Calculated properties

Q: What does r2SCAN+rVV10 give for SnPaLi2Cl8 [P-1, triclinic]?
A: The distance to the convex hull is 58 meV/atom, the cohesive energy is 3.92 eV per atom, the mass density is 3.31 g/cm³ and the heat of formation with spin-orbit effects included is -1.907 eV per atom.

Task: estimate the r2SCAN result for Mg6MnS8 [Fm-3m] (at 600 K).
Answer: third-order anharmonic force in classically sampled thermal configurations as a percent of the harmonic force 25, four-phonon percentage of the total scattering rate of heat-carrying phonons 15 and coherence contribution to lattice thermal conductivity in percent 22

Q: What does vdW-DF-cx give for NbHfCS [P-6m2, hexagonal] (remark: doubtful: it includes the strain energy of another functional's geometry)?
A: The ΔH_f is -1.30 eV per atom.

Q: What does r2SCAN give for Ni5AlAs2 [Immm]?
A: The unscreened Drude plasma energy is 4.25 eV, the lowest principal unscreened plasma frequency is 3.21 eV, the lowest bulk plasmon energy is 19.47 eV, the −ε′/ε″ (633 nm) is 0.49, the solar absorptance of an opaque sample is 39 % and the daylight transmission at 10 nm thickness is 33 %.

Task: estimate the r2SCAN result for Al2AsSb [P3m1, trigonal].
Answer: volume per atom 26.1 Å³ per atom

Task: estimate the r2SCAN+rVV10 result for Na2K4SbAs [P-6m2, hexagonal].
Answer: magnitude of e²qQ/h at the As site 12.6 MHz and highest ν_NQR(As) 6.32 MHz

Experimentally, AlIn3P4 (alloy, P63mc) has a band gap of 2.05 eV (nanostructure, 300 K, cathodoluminescence).
Task: estimate the r2SCAN result for AlIn3P4 [Amm2, orthorhombic].
Answer: calculated minimum direct energy gap 1.549 eV

Task: estimate the r2SCAN result for a self-trapped hole (STH) in Pd3CaBa2O6 [Fmmm, orthorhombic].
Answer: E_ST 0.30 eV, level energy relative to the VBM (E − E_VBM) 0.73 eV and strain energy of the distorted lattice 0.43 eV

Q: What does HSE06 give for the point defect Sn_Al in amorphous LaAlO3 (remark: this method missed its lab check; a learned potential made the glass)?
A: The standard deviation of the site distribution of vertical levels for the +1 to 0 transition, referenced to the valence band top is 0.36 eV, the standard deviation of the site distribution of vertical levels for the 0 to +1 transition, referenced to the valence band top is 0.30 eV, the standard deviation of the site distribution of vertical levels for the 0 to -1 transition, referenced to the valence band top is 0.29 eV and the standard deviation of the site distribution of vertical levels for the -1 to 0 transition, referenced to the valence band top is 0.19 eV.

Task: estimate the PBEsol result for Sr2Rh4NiBi3 [P-4m2] (on the lattice of Sr2Rh4NiSb3).
Answer: net spin moment 0.05 μ_B/atom

Task: estimate the r2SCAN+rVV10 result for cubic Au (111) on a cubic ZrRh3 (111) substrate.
Answer: ideal work of separation 3.44 J m-2, minimum interfacial distance 2.85 Å and Φ(Au) − Φ(ZrRh3) 0.923 eV

Measurements on Hf2Ge (I4/mcm) find a band gap of 0 eV (metallic, no gap).
Task: estimate the OFR2 result for Hf2Ge [I4/mcm, tetragonal].
Answer: calculated VBM–CBM gap 0.00 eV

Task: estimate the r2SCAN result for RuTaP [Pnma, orthorhombic].
Answer: real part of the relative permittivity at 633 nm 10 and ε_2 at 633 nm 30

Task: estimate the r2SCAN result for Au2CuSn [R3m].
Answer: shortest Au–Cu distance 2.62 Å and shortest Cu–Sn distance 2.62 Å

Q: What does r2SCAN+rVV10 give for OsLa7Br12 [R-3, rhombohedral]?
A: The distance to the convex hull is 25 meV/atom, the cohesive energy is 4.70 eV per atom, the mass density is 4.99 g/cm³ and the heat of formation with spin-orbit effects included is -1.898 eV per atom.

Q: What does PET-OMAD-S (machine-learned potential) give for Rh3Ru3MoW [Amm2, orthorhombic] (remark: without LO-TO splitting)?
A: The ω_max(Γ) is 255 cm^-1.